crystal & space group & method & result & experiment \\
\hline
triclinic RbCuAuCl$_6$ & P1, #1 & HSE06 & largest magnitude of the magnetisation integrated over one Cu-centred atomic sphere 0.64 Bohr magnetons & - \\
AgCdF6 & P-1 & HSE06 & largest magnitude of the magnetisation integrated over one Ag-centred atomic sphere 0.40 Bohr magnetons; largest magnitude of the magnetisation integrated over one F-centred atomic sphere 0.22 Bohr magnetons & - \\
triclinic C$_{10}$H$_{15}$ClCuN$_2$O$_2$S & P$\bar{1}$, #2 & HSE06 & largest magnitude of the magnetisation integrated over one Cu-centred atomic sphere 0.65 Bohr magnetons & - \\
Na2Ni2B12O21 & C2/c & HSE06 & largest magnitude of the magnetisation integrated over one Ni-centred atomic sphere 1.72 Bohr magnetons & - \\
monoclinic KTlFeBr$_5$ & C2/c, #15 & HSE06 & largest magnitude of the magnetisation integrated over one Fe-centred atomic sphere 3.91 Bohr magnetons; largest magnitude of the magnetisation integrated over one Br-centred atomic sphere 0.14 Bohr magnetons & - \\
CaMg30MnO32 & P4/mmm & HSE06 & largest magnitude of the magnetisation integrated over one Mn-centred atomic sphere 4.10 Bohr magnetons & - \\
rhombohedral CaAg$_4$Br$_8$ & R$\bar{3}$m, #166 & HSE06 & largest magnitude of the magnetisation integrated over one Br-centred atomic sphere 0.34 Bohr magnetons; largest magnitude of the magnetisation integrated over one Ag-centred atomic sphere 0.21 Bohr magnetons & - \\
bartelkeite (PbFeGe$_3$O$_7$(OH)$_2$·H$_2$O) & - & HSE06 & largest magnitude of the magnetisation integrated over one Fe-centred atomic sphere 3.46 Bohr magnetons & - \\
MnH2P2O7 & C2/c & HSE06 & largest magnitude of the magnetisation integrated over one Mn-centred atomic sphere 4.22 Bohr magnetons & - \\
monoclinic KCuMnCl$_5$ & C2/c, #15 & HSE06 & largest magnitude of the magnetisation integrated over one Mn-centred atomic sphere 4.41 Bohr magnetons; largest magnitude of the magnetisation integrated over one Cu-centred atomic sphere 0.65 Bohr magnetons & - \\
TlIn2PaSe4 & P2/m & HSE06 & largest magnitude of the magnetisation integrated over one Pa-centred atomic sphere 0.83 Bohr magnetons & - \\
hexagonal SrRuO$_3$ & P6$_3$mc, #186 & HSE06 & largest magnitude of the magnetisation integrated over one Ru-centred atomic sphere 0.83 Bohr magnetons; largest magnitude of the magnetisation integrated over one O-centred atomic sphere 0.11 Bohr magnetons & SrRuO3 (Pnma): ordered moment 1.4 μB (for Ru, neutron powder diffraction) \\
rhombohedral Na$_2$NiRh$_3$F$_{12}$ & R$\bar{3}$m, #166 & HSE06 & largest magnitude of the magnetisation integrated over one Ni-centred atomic sphere 1.76 Bohr magnetons; largest magnitude of the magnetisation integrated over one Rh-centred atomic sphere 0.25 Bohr magnetons & - \\
tetragonal Cs$_2$IrO$_2$Cl$_4$ & I4/mmm, #139 & HSE06 & largest magnitude of the magnetisation integrated over one Ir-centred atomic sphere 0.30 Bohr magnetons; largest magnitude of the magnetisation integrated over one O-centred atomic sphere 0.24 Bohr magnetons & - \\
Li8Fe4O11 & P1 & HSE06 & largest magnitude of the magnetisation integrated over one Fe-centred atomic sphere 3.97 Bohr magnetons; largest magnitude of the magnetisation integrated over one O-centred atomic sphere 0.36 Bohr magnetons & - \\
Na2CuVF7 & Pnma & HSE06 & largest magnitude of the magnetisation integrated over one V-centred atomic sphere 1.53 Bohr magnetons; largest magnitude of the magnetisation integrated over one Cu-centred atomic sphere 0.83 Bohr magnetons & - \\